When ZnTe in R3m, No. 160 is calculated with PET-OMAD-S (machine-learned potential), the Voigt–Reuss–Hill shear modulus is 23.47 GPa, the modulus of elasticity (Hill average) is 60.73 GPa, the ΔE relative to the WZ phase is -3.57 meV per atom, the Poisson's ratio (Hill) is 0.294, the longitudinal acoustic velocity (polycrystalline average) is 3.750 km s⁻¹ and the aggregate shear-wave velocity VS is 2.025 km s⁻¹. In the lab, ZnTe (F-43m) shows a shear modulus of 23.4 GPa, a Young's modulus of 61.1 GPa, a Poisson's ratio of 0.3 (isotropic average of measured elastic constants) and a longitudinal speed of sound of 3.8 km/s (298 K). When a surface with Cl–Si(O)–S–Si–OH dimers at an applied strain of +1.5% is calculated with Quantum ESPRESSO (PBE, equivalent core), the Si 2p chemical shift for the right-hand atom is 1.13 eV. When monoclinic LiBO₂ is calculated with r2SCAN meta-GGA, the calculated smallest direct gap is 6.25 eV. Measurements on LiBO2 (P21/c) find an optical gap of 7.56 eV (vacuum-UV transmission cutoff). When cubic Rb₂S is calculated with DFT (PBEsol), the Voigt–Reuss–Hill shear modulus is 8.02 GPa, the modulus of elasticity (Hill average) is 20.89 GPa, the elastic stiffness coefficient c11 is 31.30 GPa, the elastic stiffness coefficient c12 is 10.79 GPa and the elastic stiffness coefficient c44 is 6.80 GPa. We ran derived from harmonic phonons (r²SCAN, with PBE+U's Born charges) on LiCrF₄ in Cmmm, No. 65 and found that its harmonic ρc_v(298 K) from r2SCAN is 3.12 MJ/(m³·K). When CaLuTe₂ in R3̄m, No. 166 is calculated with phonons alone in r²SCAN, at 300 K, the electron MFP at room temperature from r²SCAN is 6.9 nm. When CuHf₂Se₄Br in P3̄m1, No. 164 is calculated with a calculation of effective masses (r²SCAN on HSE06+D3's structure, without spin-orbit coupling), the avg. mh* is 4.73 m_e, the conduction-band density of states effective mass is 2.15 m_e, the electron effective mass in the lightest direction is 0.40 m_e, the interband spacing to the next-higher band at the electron band edge is 0.05 eV, the density of states effective mass of holes mdh is 6.25 m_e and the hole effective mass in the lightest direction is 3.77 m_e. When Tl₃TaSe₄ in I4̄3m, No. 217 is calculated with HSE06 hybrid DFT, the calculated Eg is 2.68 eV.